Computed values

orthorhombic Cs₂CuAsSe₄ [#70] was studied in r2SCAN+rVV10, where its formation enthalpy equals -0.72 eV/atom.
Within r2SCAN, orthorhombic Li₄Y₃Si₄ [#71] is found to have a formation enthalpy of -0.61 eV/atom.
trigonal TbGaI [#164] was studied in vdW-DF3-opt2, where its formation enthalpy equals -1.08 eV/atom.
tetragonal TaSiC₂ [#115] was studied in PET-OMAD-S (machine-learned potential), where its formation enthalpy equals 0.03 eV/atom.
trigonal In₂Ga₃AlSb₆ [#156] was studied in PBE, where its formation enthalpy equals -0.13 eV/atom.
Within HSEsol, elpasolite Rb₂NaBiF₆ is found to have a formation enthalpy of -2.70 eV/atom.
tetragonal BeSnS₂ [#115] was studied in LDA, where its formation enthalpy equals -0.53 eV/atom.
Within PET-OMAD-S (machine-learned potential), A15 Mo₃Ga is found to have a formation enthalpy of -0.19 eV/atom. Experimentally, it has a formation enthalpy of -66.4 kJ/mol, or -0.172 eV/atom (powder, high-temperature direct synthesis calorimetry).
orthorhombic chromium oxybromide [#59] was studied in r2SCAN+U+rVV10, where its formation enthalpy equals -1.71 eV/atom.
rhombohedral Li₁₃Al₂Si₂ [#166] was studied in PBE, where its formation enthalpy equals -0.18 eV/atom.
monoclinic Y₄B₇C₉ [#6] was studied in PBE, where its formation enthalpy equals -0.40 eV/atom.
Within r2SCAN, monoclinic SmPdAu₃ [#8] is found to have a formation enthalpy of -0.64 eV/atom.
monoclinic CsTa(AsO₄)₂ [#12] was studied in r2SCAN, where its formation enthalpy equals -2.01 eV/atom.
Within PBE, tetragonal ordered Sc₀.₅Al₀.₅N [#129] (remark: doubtful: it includes the strain energy of another functional's geometry) is found to have a formation enthalpy of -1.45 eV/atom.
Within r2SCAN+rVV10, orthorhombic PuSeI [#59] is found to have a formation enthalpy of -1.66 eV/atom.
Within r2SCAN+D4, monoclinic SbH₂SCl₃ [#11] is found to have a formation enthalpy of -0.69 eV/atom.